Simulation summary

* Hf2TiSe6 in C2/m: rev-vdW-DF2 (remark: doubtful: it includes the strain energy of another functional's geometry) E_f -1.33 eV/atom
* ordered Mg0.9375Zn0.0625O in P4/mmm: r2SCAN band gap pressure coefficient 49.1 meV/GPa, calculated slope of E_g versus the natural logarithm of volume -8.27 eV, K 168 GPa
* CdBeS2 in I-42d: DD-RSH-CAM with spin-orbit coupling calculated minimum direct energy gap less the fundamental gap with the dielectric-dependent range-separated hybrid DD-RSH-CAM 0.00 eV
* MnPtRhPd6 in Cm: MACE-MPA-0 (machine-learned potential) (remark: not the ground state) modulus of rigidity (Hill average) 61.91 GPa, Hill-averaged Young's modulus 165.2 GPa, Γ-point frequency of the computational cell's topmost phonon branch 198.6 cm-1, mixing energy relative to MnRh2Pd6 and MnPt2Pd6 in the C2/m structure 0.554 meV atom⁻¹, ν_H 0.334, longitudinal acoustic velocity (polycrystalline average) 4.543 km s⁻¹
* CaMo0.75Mn0.25O3 in Pnma, statistically disordered mixed crystal: HSE06 calculated band-gap energy 0.96 eV
* ordered PbS0.5Te0.5 in Amm2: LAK calculated band-gap energy 0.55 eV
* LaCo3Si7 in R-3c: r2SCAN 5d-projected electron count per La site in the occupied bands 2.6, La 5d-band center vs. E_F (occupied states) -4.18 eV, 4f-projected electron count per La site in the occupied bands 0.3, La 4f-band center vs. E_F (occupied states) -2.52 eV, 3d-projected electron count per Co site in the occupied bands 8.0, Co 3d-band center vs. E_F (occupied states) -2.51 eV
* FrIBr6 in C2/m: r²SCAN+rVV10 calculated band-gap energy 1.16 eV
* Ba2YAlSe5 in P-1: r²SCAN+rVV10 elastic tensor component C44 23.0 GPa, elastic tensor component C55 20.5 GPa, elastic tensor component C66 27.8 GPa, elastic tensor component C14 1.1 GPa, elastic tensor component C15 -1.3 GPa, elastic tensor component C16 -8.1 GPa
* BaMgF2 in R-3m: r2SCAN E_f -2.88 eV/atom
* Ba2PdO3 in Immm: HSE06 + SOC thermoelectric power of the undoped crystal at 900 K with density-of-states scattering -865 μV K⁻¹
* C2H4Cl2HgN4 in P21/c: r²SCAN+rVV10 mean atomic volume 13.5 Å³ per atom; vs experiment: volume = 14.27 Å³/atom (298 K, diffraction)
* C18H12F4I2N2 in P-1: r²SCAN + SOC valence-band spin-splitting energy 0.00 meV, valence-band spin-splitting coefficient α 0.00 eV Å, spin-splitting energy ΔE (CB) 0.00 meV, spin-splitting coefficient α_CB 0.00 eV Å
* RbK2YF6 in P21/c: HSE06 calculated E_g (direct) 8.58 eV, calculated SOC-corrected band gap 8.47 eV
* a-As0.27Se0.73: r²SCAN with HSE06's shift (remark: a learned potential made the glass) n at 1550 nm 2.790
* HfFeRhGa in F-43m: r2SCAN maximum spin moment within an atomic sphere 1.08 μB
* LiHgI3 in C2/m: HSE06+D3(BJ) minimum optical phonon frequency ω_min at the Γ point (imaginary modes negative) 19.40 cm-1
* LaAu4In in F-43m: r2SCAN calculated band-gap energy 0.00 eV
* MnCo4Zn2 in Cmmm: r2SCAN avg. Bader vol. (Mn) 10.9 Å3, avg. Bader vol. (Co) 11.8 Å3, avg. Bader vol. (Zn) 14.5 Å3
* NdCd(111) [Pm-3m] contact to GaF3(01-12) [R-3c]: r²SCAN+rVV10 with HSE06 band edges (remark: this method failed a lab check: a barrier's change between two metals on one substrate; 4f levels left out) electron injection barrier 0.117 eV, hole injection barrier 7.64 eV
* Sr2Pd4CuP3 in P-4m2: r2SCAN (ρλ)_max (worst transport axis) 23.2 ×10⁻¹⁶ Ω m²
* Rh3Sb in I4/mmm: PBEsol mean atomic volume 14.9 Å³ per atom
* Ta2Ru5As in Pbam, titanium substituting for tantalum (Ti(Ta)), substituted fraction x = 1/8: r2SCAN substitution energy E_sub -0.37 eV
* Bi4TeS5 in C2/m: r²SCAN+rVV10 shear modulus G 16.4 GPa, Young's modulus E 41.1 GPa, Poisson's ratio σ 0.25, calculated density 6.31 g/cm3, K 18.8 GPa, A_U 4.6
* Zr2TaSi2 in P4/mbm: HSE12 calculated band-gap energy 0.00 eV
* La3AuAl3 in C2/m: r2SCAN shear modulus G 20.3 GPa, Young's modulus E 53.8 GPa, Poisson's ratio σ 0.32, calculated density 6.12 g/cm3, K 48.2 GPa, A_U 1.8
* Cs2Hf(BO3)2 in R-3m: r²SCAN+rVV10 unsigned quadrupole coupling constant (QCC) of Hf 967 MHz, max. NQR freq. (Hf) 207 MHz, principal component of the electric field gradient at the boron site 2.65 ×10²¹ V/m², B-site field-gradient asymmetry parameter 0.00, unsigned quadrupole coupling constant (QCC) of B 2.60 MHz, max. NQR freq. (B) 1.30 MHz
* MoN in P63/mmc, dilute tantalum substituting for molybdenum (Ta(Mo)): r2SCAN (remark: with a chemical potential of 0.0 eV for the replaced atom) E_sol relative to the pure solute element -1.95 eV
* RhPtSb2 in P-3m1: r2SCAN bulk modulus 148 GPa
* PtSe2 in R-3m: r²SCAN+rVV10 principal component of the electric field gradient at the selenium site -8.51 ×10²¹ V/m², Se-site field-gradient asymmetry parameter 0.00
* Mg3TeSe2 in Cc: Boltzmann equation in r²SCAN+rVV10 fraction of the phonon thermal conductivity carried by interband tunneling at room temperature (r2SCAN BTE) 1.19 %, lattice thermal conductivity anisotropy ratio κ_max/κ_min at room temperature (BTE, r2SCAN) 1.17, lowest principal lattice thermal conductivity at room temperature from the phonon Boltzmann equation with r2SCAN force constants 8.75 W/m-K, mean fractional phonon linewidth at room temperature from r²SCAN Boltzmann transport calculations 0.71 %, average lattice thermal conductivity at room temperature from the Boltzmann transport equation with r2SCAN 9.67 W/m-K
* BaSr2Cd4 in Immm: r2SCAN mean atomic volume 34.6 Å³ per atom